Calculated properties

ordered Si₀.₂₅Ge₀.₇₅ (R3m) (biaxial ε∥ = +3%, (0001) plane) was studied in LDA, where its E_strained − E_unstrained equals 21.09 meV atom⁻¹ and its average in-plane stress (tensile positive) equals 4.831 GPa.

VRh₂Cu (P4/mmm) was studied in r²SCAN, where its CIELAB lightness equals 87, its a* coordinate in CIELAB color space equals -1, its color parameter b* equals 1 and its metric chroma C*ab equals 2.

In₂BiSbSe₄ (P2/m) (biaxial ε∥ = -1.6%, (001) plane) was studied in GGA-PBEsol (remark: without LO-TO splitting), where its highest optical phonon frequency at Γ equals 139 cm-1.

The (010) surface of CdBe2Se3 (Fdd2) was studied in band alignment in G0W0 (on r2SCAN's bands), where its G0W0 ionization potential of the most stable surface equals 6.97 eV and its surface electron affinity from one-shot GW equals 3.13 eV.

Within r²SCAN, CoPt2Al4 (R-3m) (+1.2% biaxial strain in the (0001) plane) is found to have a minimum optical phonon frequency ω_min at the Γ point (imaginary modes negative) of 80.51 cm-1.

Within r²SCAN, NbCr2 (P63/mmc) is found to have a shear modulus of 64.2 GPa, an E of 177 GPa, a transverse contraction ratio of 0.37, a density of 7.88 g/cc, a bulk modulus under hydrostatic loading of 234 GPa and an elastic anisotropy index Aᵁ of 0.18. Experiment gives it a density of 7.6 g/cm³ (C14). Experiment gives NbCr2 (Fd-3m) a shear modulus of 79.6 GPa (experiment quoted from Chu et al. 1995), a Young's modulus of 214.1 GPa (experiment quoted from Chu et al. 1995), a Poisson's ratio of 0.34 (experiment quoted from Chu et al. 1995) and a bulk modulus of 229.4 GPa (experiment quoted from Chu et al. 1995).

Within MACE-MPA-0 (machine-learned potential), Ba₂ScLiO₄ (P4/mmm) is found to have a minimum optical phonon frequency ω_min at the Γ point (imaginary modes negative) of 62.76 cm-1.

Within r2SCAN+D3(BJ), VS₂H (R3m) (under uniaxial strain of +3% in the [11̄00] direction, other dimensions fixed) is found to have a calculated VBM–CBM gap of 0.9 eV.

MnIrO₄ (Pnc2) was studied in HSE, where its calculated VBM–CBM gap equals 0.2 eV.

Within r²SCAN, La2Pd3Ga4Al (P-4m2) is found to have a plasma energy ħω_p of 4.21 eV, an rms band velocity at the Fermi level of 5.21 ×10⁵ m/s, a product of resistivity and mean free path of 15.3 ×10⁻¹⁶ Ω m², a minimum plasma frequency of 2.79 eV, a maximum Drude plasma frequency of 4.76 eV and a resistivity–mean free path product along the best axis of 12.0 ×10⁻¹⁶ Ω m².

Within r2SCAN+rVV10, NH₃ (P2₁3) is found to have a distance to the convex hull of 0.0 meV atom⁻¹, a cohesive energy of 3.32 eV atom⁻¹ and a density of 0.97 g/cc. Measurements on it find a density of 816.8 kg/m³ (solid, 195.49 K, solid at triple point).

Within r2SCAN+rVV10, CuAl₂Sn₂P₅ (P1) is found to have an E_form of -0.4 eV atom⁻¹.

CrNbO₄ (Pbcn) was studied in r2SCAN+U, where its Curie temp. equals 23 K, its mean-field transition temperature TMF equals 33 K, its θCW equals 33 K, its spin-wave bandwidth equals 12 meV, its magnon stiffness equals 14 meV Å² and its exchange stiffness constant Aex equals 0.26 pJ/m.

Within PET-OMat-S (machine-learned potential), CsKLiSb (R3m) is found to have an E_form of -0.4 eV atom⁻¹.

Within r²SCAN, Mg₂PdIn (P4/mmm) is found to have a CIELAB lightness of 91, an a* coordinate in CIELAB color space of 0.00, a color parameter b* of 8 and a metric chroma C*ab of 8.

Hf₂In₂C (R3̄m) was studied in r²SCAN, where its Fermi-level density of states equals 0.33 per eV per atom.

Within r2SCAN+rVV10, Cs₂PdCl₄ (P4/mmm) (300 K) is found to have a frequency below which phonons contribute 50% of κL in 100 nm grains of 28 cm-1 and a frequency below which phonons contribute 90% of κL in 100 nm grains of 56 cm-1.

Mn₂PtAl (I4/mmm) was studied in r²SCAN, where its density equals 9.59 g/cc, its cohesive energy equals 4.54 eV atom⁻¹ and its total DOS at the Fermi energy equals 0.616 per eV per atom.

Ta2AuSi (P4/mmm) was studied in GGA-PBEsol (remark: doubtful: the cell is unstable against strain in DFT), where its C11 equals 307.6 GPa, its C12 equals 159.7 GPa, its C13 equals 164.5 GPa, its C33 equals 316.9 GPa and its C44 equals 104.1 GPa.

the Ta₂CrB₂ (2 0 1) surface (P4/mbm) (spin polarisation off) was studied in r²SCAN, where its surface energy σ equals 3.5 J/m2.

MnNi₂ (Cmmm) was studied in r²SCAN (remark: the magnetic order is undecided), where its total magnetic moment per atom equals 1.6 μB/atom.

Rb on the Sr site (RbSr) in Rb₂SrThS₄ (P2/m) was studied in r2SCAN+rVV10 with HSE06 band edges (remark: further charges may be stable), where its photoluminescence linewidth at room temperature for recombination of a conduction-band electron with the defect in charge state 0 equals 0.45 eV.

CsTaTeO₆ (P312) was studied in HSE, where its calculated smallest direct gap equals 3.85 eV, its calculated SOC-corrected band gap equals 3.84 eV and its calculated minimum direct band gap with spin-orbit coupling equals 3.84 eV.

K₃TlPu₂Se₆ (C2/m) was studied in HSE, where its calculated VBM–CBM gap equals 0.6 eV.